Formula	Space group	System	Theory	Remark	Result	expt.
Ba2Bi2CuZnF14	C2/c	-	DFT-r2SCAN	-	energy above the convex hull 52 meV per atom; atomisation energy per atom 4.26 eV/atom; mass density 5.92 g/cm³; E<sub>form</sub> (SOC) -2.883 eV/atom	-
LaAgAuSi<sub>2</sub>	I-4m2	-	DFT-r2SCAN	-	reflectivity for light of wavelength 450 nm 50 %; reflectivity for light of wavelength 550 nm 48 %; reflectivity for light of wavelength 633 nm 45 %; reflectivity for light of wavelength 650 nm 45 %	-
Sr<sub>3</sub>Ga<sub>2</sub>N<sub>4</sub>	Pnna	temp. 300 K	DFT-r2SCAN	-	third- to second-order force ratio F<sub>3</sub>/F<sub>2</sub> in percent at classical thermal displacements 16; percent 4-phonon contribution to τ⁻¹ of heat-carrying phonons 6; percentage contribution of tunneling to thermal conductivity 17	-
WMo2O6	P42/mnm	(100) surface, ending in O over 2 O, from the bulk band edges	DFT-HSE06	-	valence band maximum below the vacuum level 6.36 eV	-
BaCu2SbAs	P4/nmm	-	DFT-r2SCAN	-	free-carrier plasma frequency 4.37 eV; RMS Fermi velocity 6.62 ×10⁵ m/s; ρλ 18.4 ×10⁻¹⁶ Ω m²; minimum unscreened plasma frequency 2.35 eV; largest intraband plasma frequency 5.09 eV; ρλ along the most favorable axis 13.7 ×10⁻¹⁶ Ω m²	-
BaAg<sub>2</sub>SiS<sub>4</sub>	I-42m	-	DFT-r2SCAN	-	mass density 4.58 g/cm³; formation energy ΔE<sub>cp</sub> relative to the most competing phases -26 meV per atom; atomisation energy per atom 4.10 eV/atom	-
SrIr<sub>4</sub>In<sub>2</sub>Ge<sub>4</sub>	I-42m	-	DFT-HSE06	-	calculated direct gap E<sub>g</sub>^dir 0.92 eV; calculated band-gap energy (incl. SOC) 0.35 eV; calculated minimum direct band gap with spin-orbit coupling 0.85 eV	band gap 0.25 eV (optical)
antifluorite Li<sub>2</sub>Se	-	-	DFT-r2SCAN	-	E<sub>form</sub> -1.43 eV/atom	formation enthalpy -96 kcal/mol (298 K)
LuIrAl	P-62m	-3.6% biaxial strain in the (0001) plane	r²SCAN+SOC	-	calculated energy band gap 0.00 eV	-
Zn<sub>2</sub>Ni<sub>3</sub>O<sub>8</sub>	C2/m	-	r²SCAN+U	-	bulk elastic modulus 172 GPa	-
AgAl	P4/mmm	-	DFT (LDA)	-	basal-plane resistivity scaling figure of merit (ρ<sub>0λ</sub>) 7.887 10⁻¹⁶ Ω m²; ρ<sub>0</sub> × λ (∥ c) 7.818 10⁻¹⁶ Ω m²	-
Pd<sub>3</sub>S<sub>2</sub>	R32	-	DFT-r2SCAN	-	imaginary dielectric function ε<sub>2</sub> (interband only) at 0.5 eV 23; imaginary dielectric function ε<sub>2</sub> (interband only) at 0.75 eV 44; imaginary dielectric function ε<sub>2</sub> (interband only) at 1 eV 63; imaginary dielectric function ε<sub>2</sub> (interband only) at 1.25 eV 36; imaginary dielectric function ε<sub>2</sub> (interband only) at 1.5 eV 23; imaginary dielectric function ε<sub>2</sub> (interband only) at 2 eV 16	-
A15 Mo<sub>3</sub>Si	-	-	DFT-r2SCAN	-	bulk elastic modulus 265 GPa	-
amorphous Hf<sub>0.57</sub>La<sub>0.43</sub>O<sub>0.911</sub>N<sub>0.583</sub>	-	-	r²SCAN+rVV10	a learned potential made the glass	high-frequency dielectric constant 5.47; static dielectric constant 25.7	-
Fr<sub>2</sub>PdBr<sub>5</sub>	P4/mmm	-	r²SCAN+rVV10	-	electron density-of-states effective mass 1.2 m_0; N<sub>C</sub> (300 K) 3.3e+19 cm^-3; spacing of the two lowest conduction bands in the spin channel of the CBM 0.19 eV; m<sub>h</sub>* 0.10 m_0; hole DOS effective mass 1.4 m_0; effective valence band density of states (300 K) 4e+19 cm^-3	-
Mg<sub>3</sub>HgO<sub>4</sub>	Imm2	-	MACE-MPA-0 (machine-learned potential)	-	min. optical phonon freq. at Γ (imag. as negative) 64.10 cm^-1	-